Simulation summary

Na₃OsO₄ (sodium osmium oxide) in Cmmm by DFT-r2SCAN → ρ 5.82 g/cm^3, decomposition energy (negative if stable) 64 meV/atom, cohesive energy (E_coh) 4.37 eV atom⁻¹, electronic density of states at the Fermi level N(EF) 0.44 per eV per atom
OsO₂ (osmium(IV) oxide) in P4₂/mnm, under biaxial strain of +2% in the (001) plane by PET-OMAD-S (machine-learned potential) → V/N 10.8 A^3/atom [observed: unstrained OsO2 (P42/mnm): volume = 10.75 Å³/atom (diffraction)]
In₂MnSnTe₄ (indium manganese tin telluride) in I4̄2m, under biaxial strain of +1.6% in the (001) plane, other dimensions fixed by DFT (LDA) → largest on-site spin moment 3.967 μ_B
CaNi₃B₂ (calcium nickel boride) in P6/mmm by DFT-r2SCAN → ρ 6.03 g/cm^3, cohesive energy (E_coh) 5.09 eV atom⁻¹, electronic density of states at the Fermi level N(EF) 0.42 per eV per atom
MgMnO₃ (magnesium manganese oxide) in R3̄ by r2SCAN+U → maximum on-site magnetic moment 2.63 μ_B, magnetic polarization J 0.72 T, ferromagnetic stabilization energy relative to the lowest competing magnetic order 2 meV per magnetic atom [observed: ordered moment = 2.527 μB (for Mn, 3 K, powder neutron diffraction)]
layered antiperovskite Li₇O₂Br₃ in I4/mmm by DFT-r2SCAN → ρ 3.18 g/cm^3, decomposition energy (negative if stable) 23 meV/atom, cohesive energy (E_coh) 3.57 eV atom⁻¹
K4BeP2 in R-3m by r2SCAN+rVV10 (remark: without LO-TO splitting) → ω_max(Γ) 878 cm^-1
Na₃VO₃S in R3c by DFT-HSE06 → calculated Eg (direct) 4.37 eV
zinc blende boron antimonide by DFT-PBEsol → unit cell dimension a 5.234 Å, ρ 6.142 g/cm^3, ⟨dNN⟩ 2.266 Å, average distance d_avg from Sb to the 4 nearest atoms 2.266 Å
Ba₂NF in I4₁/amd by DFT-r2SCAN → calculated Eg (direct) 0.61 eV
tetragonal cupric ferrite in I4₁/amd by r2SCAN+U → ρ 5.36 g/cm^3, decomposition energy (negative if stable) 101 meV/atom, electronic density of states at the Fermi level N(EF) 0.05 per eV per atom [observed: CuFe2O4 (tetragonal spinel, I41/amd): density = 5.35 g/cm³ (X-ray density)]
NaPdCrF₆ (sodium palladium chromium fluoride) in R3 by r2SCAN+U → V/N 13.6 A^3/atom
Be₂LaYO₅ (beryllium lanthanum yttrium oxide) in Cc by revTPSS → calculated E_gap 4.60 eV
AgTaSe₂ (silver tantalum selenide) in P6₃mc by r2SCAN+rVV10 → ρ 9.18 g/cm^3, decomposition energy (negative if stable) 110 meV/atom, cohesive energy (E_coh) 4.82 eV atom⁻¹, electronic density of states at the Fermi level N(EF) 0.10 per eV per atom
GeBiSbSe₄ in R3m, two-dimensional (2D) nanosheet, 1-layer slab by DFT (LDA) → cleaving energy 0.34 J/m2
MnVSe (manganese vanadium selenide) in F4̄3m by DFT-PBE → ρ 7.22 g/cm^3, decomposition energy (negative if stable) 281 meV/atom, cohesive energy (E_coh) 4.17 eV atom⁻¹
Sn₂OF₂ in C2/m by r2SCAN+rVV10 with independent particles and HSE06's gap, where absorption reaches 1 per μm (remark: by direct transitions alone, 0.15 eV above the indirect gap) → absorption onset (α = 1 μm⁻¹) 3.28 eV
MnFeO2(OH)2 in Fdd2 by PBE+U → ΔEf -1.55 eV atom⁻¹
K3P7 in R3m by DD-RSH-CAM → calculated excess of the smallest direct bandgap over the fundamental bandgap at the DD-RSH-CAM level 0.14 eV
CsCaI3 in Cmcm by r2SCAN+rVV10 → average effective mass of the heavier carrier 1.49 mₑ, electron–hole mass asymmetry (larger mean mass divided by smaller) 2.31
Zn₃InGaS₅ (zinc indium gallium sulfide) in R3m by r2SCAN+rVV10 → V/N 20.0 A^3/atom
MgHfF₆ (magnesium hafnium fluoride) in Fm3̄m by DFT-r2SCAN → V/N 15.7 A^3/atom
ScAlO₃ (scandium orthoaluminate) in P6₃/mmc by DFT-r2SCAN → ρ 3.85 g/cm^3, decomposition energy (negative if stable) 23 meV/atom, cohesive energy (E_coh) 6.79 eV atom⁻¹ [observed: ScAlO3 (perovskite, Pnma): density = 4.28 g/cm³]
WMoB4 in P-6m2 by DFT-r2SCAN → V/N 9.1 A^3/atom
Ce₃In intermetallic in Pm3̄m by DFT-PBE → net magnetization 0.84 μB/atom
MgCdF₄ (magnesium cadmium fluoride) in P2/c by DFT-r2SCAN → EST (hole) 1.17 eV, position of the hole polaron level relative to the valence band edge 3.25 eV
Ba₃SrPt₂ intermetallic in P3̄m1 by DFT-r2SCAN → ΔEf -0.71 eV atom⁻¹
Mn₂Pt₅Zn intermetallic in P4/mmm, transition: Néel by PBE linear response → Weiss temperature from linear-response exchange parameters -1107 K
LiAl2 in I4/mmm by linear response in PBEsol → electron-phonon coupling strength 0.45
CaCu5-type LaCo₅ in P6/mmm, double counting: fixed, kelvin: 600 by PBEsol+DMFT at 600 K with a fixed double counting, paramagnetic → DMFT bandgap Eg in the PM phase 0.0 eV, mass renormalisation factor within DMFT 2.5, coefficient of the T-linear electronic heat capacity per formula unit in DMFT 107.1 mJ/(mol K²), largest long-time local moment (z component, paramagnetic DMFT) 0.9 μ_B, maximum instantaneous local moment along a single axis (DMFT) 1.63 μ_B
CsCdSb in Cmcm by HSEsol → net magnetization 0.00 μB/atom
NiCrSiO5 in C2/c by r2SCAN+U → calculated E_gap 0.24 eV